Calculations on Al2AsP (P3m1) with PBE yield a mean atomic volume of 22.1 Å3/atom. Calculations on D022 niobium trialuminide (I4/mmm) (under 5 GPa pressure) with PBEsol yield a mean atomic volume of 15.1 Å3/atom. Calculations on Ba₂YBiO₆ (C2/m) with r²SCAN yield a mean atomic volume of 15.9 Å3/atom. Experiment gives Ba2YBiO6 (Fm-3m) a volume of 15.73 Å³/atom (diffraction). With r²SCAN, we obtain for GdNiO3 (Pnma) a mean atomic volume of 10.7 Å3/atom. Calculations on TaVWC₂ (R3m) with r²SCAN yield a mean atomic volume of 11.4 Å3/atom. With PET-OMAD-S (machine-learned potential), we obtain for cadmium metaarsenate (P3̄1m) a mean atomic volume of 11.3 Å3/atom. In the lab, it shows a volume of 10.91 Å³/atom (293 K, diffraction). Calculations on ordered LiBr₀.₇₅Cl₀.₂₅ (Pm3̄m) with PET-OMAD-S (machine-learned potential) yield a mean atomic volume of 19.0 Å3/atom. Calculations on tellurium monoiodide (C2/m) with r²SCAN+D4 yield a mean atomic volume of 45.2 Å3/atom. When TeI (P-1) is measured, the volume is 38.41 Å³/atom (diffraction).